Crystal	Space group	Method	Maximum atomic magnetic moment μ_max [Bohr magnetons]	Js [T]	Absolute value of the spin polarization at EF [%]	Energy change from FM to the most stable non-FM ordering [meV per magnetic atom]	measured
Ir2USi2	P4/nmm	r2SCAN	2.17	0.00	0.0	-41	ordered moment = 0.1 μB (for U, neutron diffraction)